With r2SCAN meta-GGA, we obtain for CaFe2ScN3 (space group Pmmn, No. 59) a D_calc of 4.64 g/cc, a ΔE vs. competing phases of 19 meV/atom and an E_coh of 5.26 eV atom⁻¹.
Calculations on Mg6CrS8 (space group Fm-3m, No. 225) with r2SCAN meta-GGA yield an imaginary part of the interband dielectric function at 3 eV of 0.88 and an imaginary part of the interband dielectric function at 5 eV of 3.7.
With the Bethe-Salpeter equation for an X-ray absorption spectrum (on r²SCAN's bands), we obtain for cubic perovskite BaZrO3 a σ_abs at the first O K-edge XAS peak (BSE) of 2.07 Mb.
Calculations on LiCrO3F (space group C2/m) with r2SCAN meta-GGA yield an intralayer electron effective mass of 3.7 mₑ, a m*_DOS (electrons) of 3.6 mₑ, an effective DOS N_c (T = 300 K) of 1.7e+20 cm^-3, an energy distance from the lowest conduction band to the next of 0.05 eV, a hole effective mass m_h* of 11 mₑ and an in-plane hole effective mass m*_h,∥ of 7.9 mₑ.
With r²SCAN with HSE06 band edges, we obtain for Co3Fe/a-HfO2 (remark: a learned potential made the glass; doubtful) a barrier height Φ_Bp of 3.536 eV.
With DFT (PBEsol), we obtain for Pb4Sn2Se5Te (space group P3m1, No. 156) a softest optical mode frequency at q = 0 (negative if unstable) of 27.71 1/cm.
With sX-LDA, we obtain for WRh (space group P4/mmm, No. 123) a theoretical band gap of 0.00 eV. In experiments on WRh (phase not stated), the band gap is 0 eV (a metal, no gap).
Calculations on Pt9In2Al (space group P4/mmm) with r2SCAN meta-GGA yield a volume-specific absorption cross-section σ_abs/V of a small sphere in H₂O (400–700 nm) of 11 μm²/μm³ and a volume-specific absorption cross-section σ_abs/V of a small sphere in H₂O (700–1350 nm) of 4.0 μm²/μm³.
With HSEsol, we obtain for Ag3CuS2 (space group I41/amd, No. 141) an average volume per atom of 17.7 Å3/atom. In experiments on it, the volume is 18.41 Å³/atom (diffraction).
With r2SCAN meta-GGA, we obtain for La2Au3In5 (space group Cmc21, No. 36) a bulk modulus B_0 of 78 GPa.
With r²SCAN with HSE06's shift, we obtain for non-crystalline hafnium magnesium silicon oxynitride (Mg/(Hf+Mg+Si) = 0.22, Si/(Hf+Mg+Si) = 0.08, N/(N+O) = 0.2) (remark: a learned potential made the glass) a theoretical band gap energy by the Tauc method of 4.158 eV and a n(633 nm) of 2.101.
Calculations on Zn(N3)2 (space group C2, No. 5) with r2SCAN meta-GGA yield a D_calc of 2.52 g/cc, a ΔE vs. competing phases of 415 meV/atom and an E_coh of 3.92 eV atom⁻¹.